Task: estimate the optPBE-vdW result for Ti6Si2C [P4/mmm].
Answer: heat of formation -0.5 eV atom⁻¹

Q: What does r²SCAN give for Ca8 N4 Pt1 [F-43m, no. 216]?
A: The heat of formation is -0.8 eV atom⁻¹.

Q: What does PBEsol give for Fe2 Ge2 Pd1 Pt1 [P4mm, no. 99]?
A: The heat of formation is -0.3 eV atom⁻¹.

Q: What does r2SCAN+U give for Ba3 Mn1 O9 Sb2 [C2/c, no. 15]?
A: The heat of formation is -2.5 eV atom⁻¹.

Task: estimate the LDA result for Ag1 O2 P1 [Pm, no. 6].
Answer: heat of formation -1.3 eV atom⁻¹

Q: What does PBEsol give for Ag1 Pt3 [Pmmm, no. 47]?
A: The heat of formation is 0.0 eV atom⁻¹.

Q: What does HSE06 give for Cr1 Nb7 [I4/mmm, no. 139]?
A: The heat of formation is 0.2 eV atom⁻¹.

Task: estimate the optB86b-vdW result for TaMn2 [P63/mmc].
Answer: heat of formation -0.3 eV atom⁻¹
As measured, it has a formation enthalpy of -43.51 kJ/mol (C14 Laves, MgZn2-type, high-temperature direct synthesis calorimetry).

Q: What does r²SCAN give for Ni1 Rh1 Ta2 [P4mm, no. 99]?
A: The heat of formation is -0.4 eV atom⁻¹.

Q: What does r2SCAN+rVV10 give for Cu1 S3 Sn2 Te1 [R-3m, no. 166]?
A: The heat of formation is -0.4 eV atom⁻¹.

Task: estimate the LDA result for Sb2 Se2 Sn1 Te2 [R3m, no. 160] (remark: doubtful: it includes the strain energy of another functional's geometry).
Answer: heat of formation -0.2 eV atom⁻¹

Task: estimate the RPA@r2SCAN result for B3 In1 N4 [R3m, no. 160].
Answer: heat of formation -0.3 eV atom⁻¹

Task: estimate the rMS-RPBEl result for Pd1 Pt1 Si2 [Pmn2₁, no. 31].
Answer: heat of formation -0.6 eV atom⁻¹

Task: estimate the r²SCAN result for N1 Zr3 [Im-3, no. 204].
Answer: heat of formation -0.8 eV atom⁻¹

Task: estimate the r2SCAN+rVV10 result for C34H32CoN6O6 [P-1].
Answer: heat of formation -0.2 eV atom⁻¹

Task: estimate the r²SCAN result for Cu3 Ge1 S2 Se2 [C2, no. 5].
Answer: heat of formation -0.4 eV atom⁻¹

Task: estimate the PBEsol result for jadarite (NaLiHSiB₃O₈).
Answer: heat of formation -2.4 eV atom⁻¹

Q: What does HSE06 give for Mo2 O4 Sr1 [P-1, no. 2]?
A: The heat of formation is -2.1 eV atom⁻¹.

Q: What does PBEsol give for Hf1 W7 [Im-3m, no. 229]?
A: The heat of formation is 0.0 eV atom⁻¹.

Task: estimate the r²SCAN result for Cs₂Cu(SO₄)₂·6H₂O [P2₁/c, no. 14].
Answer: heat of formation -1.3 eV atom⁻¹

Task: estimate the r²SCAN result for Mn1 Na2 S4 Ti1 [P2/m, no. 10].
Answer: heat of formation -1.4 eV atom⁻¹

Q: What does vdW-DF-cx give for Mg2 N3 P1 [Cmc2₁, no. 36] (remark: doubtful: it includes the strain energy of another functional's geometry)?
A: The heat of formation is -1.2 eV atom⁻¹.

Task: estimate the r2SCAN+rVV10 result for Cs3 Mo1 S3 [C2/m, no. 12].
Answer: heat of formation -1.2 eV atom⁻¹

Q: What does r²SCAN give for Mg1 Y2 Zn4 [C2/m, no. 12]?
A: The heat of formation is -0.4 eV atom⁻¹.